DFT results

When In2Ga2AlP5 [R3m] is calculated with DFT-PBEsol, the theoretical band gap is 0.9 eV. We ran DFT-HSE06 on double perovskite La2CoMnO6 [P2_1/c] and found that its band gap by HSE06 is 2.41 eV. When hexagonal Sr3Ir(CN)3 [P6_3/m] is calculated with DFT-HSE06, the theoretical band gap is 1.6 eV. We ran DFT-r2SCAN on tetragonal Ba2YbTl2H2 [I4/mmm] and found that its volume is 28 Å³ per atom. We ran AM05 on half-Heusler TiCoSb [F-43m] (under an applied pressure of 4 GPa) (remark: doubtful: the differences between the cells may be largely numerical noise or rounding; without LO-TO splitting) and found that its highest zone-center phonon frequency is 276 cm⁻¹. Experiment gives TiCoSb (half-Heusler, F-43m) at ambient pressure a highest zone-centre phonon of 264 cm⁻¹ (300 K, Raman spectroscopy). We ran DFT-PBEsol on GaAlSb2 [P-4m2] (at 4 GPa) and found that its lowest optical phonon at the zone centre (negative if imaginary) is 42.61 cm⁻¹, its mean lattice thermal conductivity at 300 K is 22.38 W/(m K), its lattice thermal conductivity across the c axis at 300 K is 22.86 W/(m K), its lattice thermal conductivity along the c axis at 300 K is 21.42 W/(m K) and its mean lattice thermal conductivity at 300 K with a single isotope of each element is 22.79 W/(m K). We ran DFT-PBE on tetragonal LiBH4 [I-4] and found that its volume is 9 Å³ per atom. We ran DFT-PBEsol on cubic ZnTe (under an applied pressure of 2 GPa) and found that its hole mass (harmonic mean over directions) is 0.192 m_e, its shear modulus (Hill average) is 24.29 GPa, its Young's modulus (Hill average) is 64.29 GPa, its elastic constant C11 is 81.18 GPa and its elastic constant C12 is 50.35 GPa. In experiments on ZnTe (F-43m), the Young's modulus is 61 GPa (literature aggregate value). In experiments on ZnTe (F-43m) at ambient pressure, the shear modulus is 23.5 GPa and the C11 is 71.3 GPa (300 K). In experiments on ZnTe (zinc blende, F-43m) at ambient pressure, the hole mass is 0.6 m_e (single value). In experiments on ZnTe (zincblende, F-43m) at ambient pressure, the C12 is 40.8 GPa (298 K). We ran DFT-PBEsol on trigonal YGaN2 [P3m1] (-2.25% biaxial strain parallel to (11-20), zero out-of-plane strain) and found that its energy relative to the unstrained cell is 14.81 meV/atom and its mean in-plane stress, positive in tension is -7.058 GPa. When LiYS2 [R-3m] is calculated with DFT-r2SCAN, the density-of-states mass of the electrons is 1.25 mₑ, the electron mass in the lightest direction is 0.46 mₑ, the electron mass in the heaviest direction is 0.57 mₑ, the electrons' distance to the next band at their edge is 3.31 eV, the density-of-states mass of the holes is 2.71 mₑ and the hole mass in the lightest direction is 0.45 mₑ. When cubic CuLi2Sb [Fm-3m] (with the lattice vectors of NaLi2Sb) is calculated with MACE-MPA-0 (machine-learned potential), the lowest optical phonon at the zone centre (negative if imaginary) is -71.90 cm⁻¹. When CsKBa2Bi2 [P-3m1] is calculated with a learned potential, quasi-harmonic to first order, on a structure that the potential relaxed and DFT didn't, the mean linear thermal expansion at 300 K by a learned potential is 15.9 10⁻⁶/K, the mean Grüneisen parameter at 300 K by a learned potential is 1.01, the thermal pressure coefficient at 300 K by a learned potential is 1.02 MPa/K, the thermal expansion along a at 300 K by a learned potential is 7.9 10⁻⁶/K, the thermal expansion along b at 300 K by a learned potential is 7.9 10⁻⁶/K and the thermal expansion along c at 300 K by a learned potential is 31.8 10⁻⁶/K. When trigonal CdZnSSe [P3m1] is calculated with DFT-r2SCAN, the theoretical smallest direct gap is 1.162 eV. As measured, Cd0.5Zn0.5S0.5Se0.5 (wurtzite, P63mc) has a band gap of 2.43 eV (film, 300 K, optical transmission). We ran DFT-r2SCAN on hexagonal ReB2 (-0.5% [0001] uniaxial strain) and found that its density of states within about 0.2 eV of the Fermi level is 0.194 states/eV per atom, its energy relative to the unstrained cell is 0.780 meV/atom and its uniaxial stress, positive in tension is -5.380 GPa. When hexagonal BeNH [P6/m] is calculated with DFT-HSE06, the theoretical band gap is 3.9 eV. We ran DFT-r2SCAN on monoclinic Mn4Nb2O13 [C2/m] and found that its net magnetic moment is 0.0 μB per atom.